Within r²SCAN, tetragonal Sc2RhSi2 (scandium rhodium silicide) [No. 127] is found to have a volume of 17 Å³ per atom. Experiment gives Rh (Fm-3m) at ambient pressure a volume of 13.75 Å³/atom (diffraction). hcp Rh (at a pressure of 8 GPa) was studied in r²SCAN, where its volume equals 13 Å³ per atom. orthorhombic Ti2Mo3Si4 (titanium molybdenum silicide) [No. 62] was studied in r²SCAN, where its volume equals 15 Å³ per atom. Within r2SCAN0, monoclinic Cu2SiS3 [No. 9] (at a pressure of 2.5 GPa) is found to have a volume of 17 Å³ per atom. Within r2SCAN+rVV10, orthorhombic AuSe3 (gold selenide) [No. 62] is found to have a volume of 27 Å³ per atom. InV7O18 [R32] was studied in r2SCAN+U, where its volume equals 21 Å³ per atom. FePd3O6 [Cmmm] was studied in r2SCAN+U, where its volume equals 11 Å³ per atom. cubic intermetallic ZrV4W [No. 216] (at a pressure of 9 GPa) was studied in DFT-LDA, where its volume equals 14 Å³ per atom. Within DFT-LDA, tetragonal InAu2Sb (indium gold antimonide) [No. 123] ([100] axis strained uniaxially by +1%) is found to have a volume of 22 Å³ per atom. Sc5RuCu4 [P4/mmm] was studied in r²SCAN, where its volume equals 17 Å³ per atom. Within r²SCAN, hexagonal ordered KCuSe0.5Te0.5 [No. 187] is found to have a volume of 26 Å³ per atom. Nb2Ta2CN2 [Imm2] was studied in DFT-LDA, where its volume equals 12 Å³ per atom. Within r2SCAN+rVV10, a chemically disordered alloy of Mn0.25Cd0.75Se [No. 186] is found to have a volume of 27 Å³ per atom. Within HSEsol, tetragonal intermetallic Y3Ag2In [No. 123] is found to have a volume of 24 Å³ per atom. Within r²SCAN, orthorhombic CaHfO3 is found to have a volume of 13 Å³ per atom. Experimentally, C28H34 (P-1) has a volume of 8.90 Å³/atom (120 K, diffraction). triclinic C28H34 [No. 2] was studied in r2SCAN+rVV10, where its volume equals 8 Å³ per atom. Within r²SCAN, tetragonal intermetallic Hf2MnIn [No. 123] is found to have a volume of 18 Å³ per atom. As measured, LaBi2O4I (P4/mmm) has a volume of 19.32 Å³/atom (diffraction). tetragonal LaBi2O4I [No. 123] was studied in MACE-MPA-0 (machine-learned potential), where its volume equals 20 Å³ per atom. MgZn2CdS3Se [Cm] was studied in vdW-DF-C09, where its volume equals 22 Å³ per atom. Within HSE, rhombohedral Al3B2P3As2 [No. 160] is found to have a volume of 18 Å³ per atom. Within HISS, orthorhombic intermetallic Cr3Pd2 [No. 69] is found to have a volume of 13 Å³ per atom. Within r2SCAN+rVV10, monoclinic ScSbSe2 [No. 6] is found to have a volume of 27 Å³ per atom. Within vdW-DF3-opt1, BaNi2P2 [I4/mmm] is found to have a volume of 18 Å³ per atom. Within GGA-PBEsol, cubic intermetallic ZnPdNiIn [No. 216] is found to have a volume of 14 Å³ per atom. tetragonal Ge5C [No. 119] was studied in GGA-PBEsol, where its volume equals 19 Å³ per atom. Within r²SCAN, trigonal KBaInF6 (potassium barium indium fluoride) [No. 163] is found to have a volume of 18 Å³ per atom. As measured, La (Fm-3m) has a volume of 37.30 Å³/atom (diffraction). Within r2SCAN+rVV10, hexagonal La [No. 191] is found to have a volume of 36 Å³ per atom. monoclinic Ag2CdSiTeS3 [No. 8] was studied in r²SCAN, where its volume equals 24 Å³ per atom. Within r²SCAN, orthorhombic intermetallic Ti4IrZn3 [No. 47] (remark: doubtful: it relaxed to a cell whose proportions differ from the given one's by over 8%) is found to have a volume of 15 Å³ per atom. Within r2SCAN+U+rVV10, triclinic C2H18MnN2O12S2 [No. 2] is found to have a volume of 8 Å³ per atom. Within r2SCAN+U, rhombohedral Sr4NiO6 (strontium nickel oxide) [No. 167] is found to have a volume of 14 Å³ per atom. Within optB86b-vdW, rhombohedral intermetallic CaZn2Ga [No. 166] is found to have a volume of 20 Å³ per atom.